Computed values

Within PET-OMat-S (machine-learned potential), ordered In₀.₅Ga₀.₂₅Al₀.₂₅Sb₀.₅As₀.₅ (space group No. 6) (1 + 1 superlattice) is found to have a bulk elastic modulus of 46 GPa.
Within PET-OMAD-S (machine-learned potential), CaFSbZn (space group No. 129) is found to have a bulk elastic modulus of 51 GPa.
Within PET-OMAD-S (machine-learned potential), MoP (space group P-6m2) (at 6 GPa) is found to have a bulk elastic modulus of 247 GPa. In experiments on MoP (WC-type hexagonal, P-6m2), the bulk modulus is 213 GPa (powder, 300 K, high-pressure synchrotron XRD).
MgRu₄Si₃ (space group No. 123) was studied in r2SCAN, where its bulk elastic modulus equals 243 GPa.
MoOs2Zn (space group Fm-3m) (no spin) was studied in PBE, where its bulk elastic modulus equals 277 GPa.
Within PBE, Ir₅V₃ (space group No. 65) is found to have a bulk elastic modulus of 292 GPa.
ordered Zn₀.₂₅Hg₀.₇₅Se (space group No. 215) was studied in PBEsol, where its bulk elastic modulus equals 54 GPa.
Within PBEsol, Rb2NaInF6 (space group Fm-3m) (on the lattice of Cs2NaInF6) is found to have a bulk elastic modulus of 28 GPa.
Within PBE, Au₆Ga₂Mg (space group No. 189) is found to have a bulk elastic modulus of 106 GPa.
Within r2SCAN, YbCoIn5 (space group P4/mmm) is found to have a bulk elastic modulus of 70 GPa.
Within optB86b-vdW, lithium aluminide (space group No. 227) (on the lattice of LiZn) is found to have a bulk elastic modulus of 73 GPa.
wurtzite cadmium telluride was studied in bond-order (force field), where its bulk elastic modulus equals 37 GPa. In experiments on CdTe (F-43m), the bulk modulus is 42.4 GPa.
Within PBEsol, CuIrTa₂ (space group No. 139) is found to have a bulk elastic modulus of 245 GPa.
ordered Ta₀.₇₅Nb₀.₂₅RuSb (space group No. 215) was studied in PBEsol, where its bulk elastic modulus equals 193 GPa.
Within PET-OMAD-S (machine-learned potential), Al₂CuNi (space group No. 160) is found to have a bulk elastic modulus of 119 GPa.
Within r2SCAN+rVV10, BaBi₃Cs₃Mg₂ (space group No. 59) is found to have a bulk elastic modulus of 18 GPa.